Reported measurements

CeRhIn5 (tetragonal, P4/mmm, 7 atoms per cell) by measurement -> unit cell volume 163.5 Å³
SrCO3 (Pnma, 20 atoms per cell, diffraction) by measurement -> unit cell volume 256.8 Å³